DFT results

| Formula | Space group | System | Theory | Volume per atom [A^3/atom] | experiment |
|---|---|---|---|---|---|
| Ba₂HfBiO₆ | No. 148 | - | SevenNet-l3i5 (machine-learned potential) | 16.0 | - |
| Hf₄NbSn₃ | No. 140 | - | DFT (r2SCAN) | 21.2 | - |
| Cs₂Ag₂SeTe | No. 187 | - | HISS | 35.3 | - |
| Zr₆MnSn₂ | No. 189 | - | hybrid DFT (HSE06) | 21.4 | - |
| HfPd₅Sn | No. 123 | - | DFT (r2SCAN) | 17.2 | - |
| LaIrSi | No. 198 | at 2 gigapascals | DFT (PBEsol) | 21.1 | LaIrSi (P213) at ambient pressure: volume 21.47 Å³/atom (diffraction) |
| orthorhombic perovskite CaZrO₃ | - | - | LAK | 13.2 | volume 12.87 Å³/atom (diffraction) |
| Ca₂HfBiO₆ | No. 146 | +1% [1-100] uniaxial strain | MACE-MPA-0 (machine-learned potential) | 14.5 | - |
| AcAgOS | No. 129 | - | DFT (r2SCAN) | 20.1 | - |
| TiNi₂Rh | No. 123 | - | DFT (r2SCAN) | 12.3 | - |
| C₁₆H₁₀HgN₄S₄ | No. 5 | at 1 gigapascals | r2SCAN+D3(BJ) | 11.4 | C16H10HgN4S4 (C2) at ambient pressure: volume 12.51 Å³/atom (105 K, diffraction) |
| Zr₃Pt₄Si₄ | No. 71 | - | hybrid DFT (HSE06) | 16.1 | - |
| Ca₂AtCl₃ | No. 12 | - | r2SCAN+rVV10 | 32.5 | - |
| InZr₂Te₄ | No. 12 | - | DFT (r2SCAN) | 34.0 | - |
| TlNd(SeO₄)₂ | No. 12 | - | DFT (r2SCAN) | 19.0 | - |
| LuHgIn | No. 189 | - | DFT (r2SCAN) | 23.6 | - |